DFT results

At the r2SCAN+rVV10 with HSE06 band edges level, P42/mnm NiF2(101) on Pbcn AlTaO4(001), fit 3 shows a valence-band offset (NiF₂ minus AlTaO₄) of -0.234 eV and a conduction-band offset (NiF₂ minus AlTaO₄) of 0.772 eV.
At the r2SCAN with HSE06 band edges level, a v_As center in pyrite-type platinum diarsenide (remark: further charges may be stable) shows an acceptor level (-/0) above Ev of 0.46 eV and an acceptor level (-/0) below Ec of 0.15 eV.
According to DFT-r2SCAN, Ba2RuH6 (Fm-3m) (at 300 K) has a median phonon group velocity (heat-carrying modes) of 2.2 km/s.
At the DFT-r2SCAN level, AgTaP2O6(P2O7) (P212121) shows a C44 of 13.9 GPa, a C55 of 37.6 GPa and a C66 of 38.6 GPa.
At the DFT-r2SCAN level, orthorhombic CsRbCuF₄ (Cmcm, #63) shows a ΔE_hull of 31 meV per atom, a crystal binding energy relative to isolated atoms of 3.78 eV atom⁻¹ and a mass density of 4.72 g/cc.
According to PBEsol+DMFT at 600 K with a fixed double counting, cubic Ni₂NbSn (Fm3̄m, #225) has a magnetic-ion contribution to the states at the poorer edge of the DMFT gap (0 if there is no gap or a wide band sets it) of 0.00 %.
According to GW (G₀W₀@r2SCAN), orthorhombic GaAl₂N₃ (Immm, #71) ((010) plane strained biaxially by +0.75%) has a calculated VBM–CBM gap of 4.3 eV. In experiments on GaAl2N3 (alloy, P63mc), the band gap is 4.87 eV (film, optical transmittance and reflectance).
According to r2SCAN+DMFT at 600 K with a fixed double counting, paramagnetic, cubic Ti₃Zn₂O (P4₁32, #213) has a gap in the paramagnetic DMFT spectral function of 0.0 eV, a m*/m_DFT from DMFT of 1.28, an electronic specific heat coefficient γ per formula unit from dynamical mean-field theory of 17.8 mJ/(mol K²), a DMFT instantaneous local magnetic moment of 1.626 μ_B and a long-time local moment from DMFT of 0.26 μ_B.